Simulation summary

1. (110) Sn2Mg3O7 surface (Cmc2_1), top layer O, then Mg and O, from the bulk band edges: r²SCAN conduction band minimum below the vacuum level 3.85 eV
2. Zn2PtBa (R-3m): r²SCAN real part of the dielectric function at 633 nm -5.7, imaginary part of the dielectric function at 633 nm 10
3. Sr4Ti3O10 (I4/mmm), +1% biaxial strain in the (001) plane, other dimensions held: AM05 strain energy 2.555 meV atom⁻¹, mean biaxial stress (tension positive) 3.544 GPa
4. Co5MnTi2B2 (P4/mbm): r²SCAN Fermi-level density of states 0.32 per eV per atom
5. C2H16N2Na4O16P4Zn (P-1): r2SCAN+rVV10 bulk modulus K 48 GPa
6. MnCo2O6 (P-1): r2SCAN+U+rVV10 C11 363 GPa, C12 42.0 GPa, C13 67.0 GPa, C22 88.2 GPa, C23 93.5 GPa, C33 164 GPa
7. C6H4BrCu2N5 (Cc), holes: r2SCAN+SOC (remark: The undoped crystal's own electrons and holes change the coefficient by 10 μV/K or more up to 10¹⁸ per cm³ at 900 K, and the second set's often at heavier doping and lower temperature too. Those values hang on the gap, and on giving electrons and holes the same relaxation time. r2SCAN usually makes a gap too narrow) thermoelectric power at 900 K and a carrier density of 1e+18 cm⁻³ 484 μV/K, thermoelectric power at 900 K and a carrier density of 1e+19 cm⁻³ 590 μV/K, thermoelectric power at 900 K and a carrier density of 1e+20 cm⁻³ 398 μV/K, thermoelectric power at 900 K and a carrier density of 1e+21 cm⁻³ 204 μV/K
8. RuTaP (Pnma): r²SCAN hyperbolic bandwidth 0.00 eV, chroma 2, perceptual lightness L* 79, CIELAB red–green component 1, b* 1, ratio of the two largest principal plasma energies (smaller/larger) 1
9. Np2LiCl11 (Ibam): r2SCAN+rVV10 principal component of the electric field gradient at the lithium site 0.166 ×10²¹ V/m², EFG asymmetry parameter η at the Li site 0.28, magnitude of CQ(Li) 0.160 MHz, highest-frequency Li NQR line 0.081 MHz
10. C8H6N4OS (P-1): r2SCAN+rVV10 formation energy relative to the convex hull 350 meV atom⁻¹, cohesive energy (E_coh) 4.98 eV atom⁻¹, density ρ 1.62 g/cc
11. (13-1) Sn4Ba3Ge2 surface (C2/m): r²SCAN E_surf 0.48 J/m²
12. Pt(001) on Al2O3(100) (β-gallia structure): r2SCAN+rVV10 (remark: this method failed a lab check: a work of adhesion's change between two substrates) work of separation (WoS) 0.750 J/m², W_adh (upper limit 2 × metal surface energy) 0.746 J/m², contact angle 135 ° [observed: Pt on Al2O3 (α): work of adhesion = 2.16 J/m² ((0001) face, liquid metal, sessile drop)]
13. AlCoMn2 (F-43m), +1.5% biaxial strain in the (110) plane, other dimensions held: N12 (remark: doubtful) magnetization M 0.50 μ_B/atom [observed: AlCoMn2 (F-43m): net moment = 0.482 μB/atom (on a polycrystal)]
14. BaMn2P2 (I4/mmm): r²SCAN longitudinal sound velocity 4.62 km s⁻¹, transverse sound velocity vt 2.74 km s⁻¹, θD 323 K [observed: Debye temperature = 348 K (ThCr2Si2-type tetragonal, single crystal, calorimetric, low-temperature heat capacity)]
15. BaC2 (C2/c), holes: r2SCAN+SOC thermoelectric power at 600 K and a carrier density of 1e+18 cm⁻³ 821 μV/K, thermoelectric power at 600 K and a carrier density of 1e+19 cm⁻³ 623 μV/K, thermoelectric power at 600 K and a carrier density of 1e+20 cm⁻³ 424 μV/K, thermoelectric power at 600 K and a carrier density of 1e+21 cm⁻³ 229 μV/K
16. Al2Pd2ZrMg (P-3m1): r²SCAN magnitude of CQ(Zr) 22.3 MHz, highest-frequency Zr NQR line 6.70 MHz, principal component of the electric field gradient at the palladium site 8.74 ×10²¹ V/m², EFG asymmetry parameter η at the Pd site 0.00, magnitude of CQ(Pd) 140 MHz, highest-frequency Pd NQR line 41.9 MHz
17. C18H20CuN6O14 (P-1): r2SCAN+rVV10 number of 2p electrons per nitrogen atom in filled states 2.3, nitrogen 2p band centre (filled states only, valence band top at zero) -7.90 eV, number of 1s electrons per hydrogen atom in filled states 0.6, hydrogen 1s band centre (filled states only, valence band top at zero) -5.60 eV
18. Na2RbF3 (Immm): r2SCAN-L (remark: doubtful: it includes the strain energy of another functional's geometry) formation energy -2.80 eV atom⁻¹
19. Al2Ga3PSb4 (R3m), -1.2% uniaxial strain along [11-20]: GGA-PBEsol N(E) within ~0.2 eV of EF 0.033 states/eV per atom, strain energy 1.003 meV atom⁻¹, σ (uniaxial, tension positive) -0.960 GPa
20. CaCu2In (Fm-3m): r²SCAN volume 18.3 Å³/atom
21. (001) Nb2Ca4O9 surface (P2_1/c), top layer half a plane of O, then CaO: r²SCAN perpendicular relaxation of the outermost oxygen atoms away from the slab's central plane 0.21 Å
22. Al2MgY2 (P4/mbm): r²SCAN hyperbolic window width 0.00 eV, mean imaginary dielectric constant ε₂ due to interband transitions at wavelengths of 800 to 2500 nm 36
23. KMnCrSe3 (P21/m): r²SCAN average Bader volume of K 22.0 Å^3, average Bader volume of Mn 13.2 Å^3, average Bader volume of Cr 11.2 Å^3, average Bader volume of Se 33.1 Å^3
24. AlGaBaO4 (C2): r²SCAN formation energy -2.88 eV atom⁻¹
25. TaGaOCl4, sheet: HSE ionisation energy 7.67 eV
26. Cu2BaGeSe4 (P3_121), Sb incorporated on the Ge sublattice, in the growth that favours it most: r2SCAN+rVV10 with HSE06 band edges E_form (EF at midgap) 0.99 eV
27. Cd4ErBa (P6/mmm): r²SCAN (remark: 4f moments left out) magnetization M 0.00 μ_B/atom
28. Rb2KGdI6 (C2): r2SCAN+rVV10 unsigned on-site spin magnetic moment (Gd, w/ SOC) 6.98 μ_B, total spin magnetization with SOC 6.98 μB per formula unit
29. stillwellite-type PrGeBO5 (P31), at 600 K: r²SCAN third-order force as a percentage of the second-order force for classical thermal displacements 19, four-phonon percentage of the total scattering rate of heat-carrying phonons 14, 100 × κC/(κP + κC) 33
30. Ba2YInSe5 (Cmc21), holes: r2SCAN+SOC peak τ-scaled power factor σS²/τ at 300 K 4.7 ×10¹⁰ W/(m K² s), peak τ-scaled power factor σS²/τ at 600 K 12 ×10¹⁰ W/(m K² s), peak τ-scaled power factor σS²/τ at 900 K 17 ×10¹⁰ W/(m K² s)
31. phosphorus pentoxide (100) with a gold(110) overlayer: r2SCAN+rVV10 (remark: this method failed a lab check: work of separation) work of interfacial separation 0.250 J/m²
32. ordered Mg1.5Zn1.5Au (Cmcm): r²SCAN unscreened Drude plasma energy 5.99 eV, lowest of the three principal unscreened plasma energies 5.52 eV, lowest volume plasmon energy Ep 12.09 eV, plasmonic FOM (−Re ε/Im ε) at 633 nm 1.0, solar absorptance αs (opaque) 21 %, daylight transmittance of a 10 nm film 22 %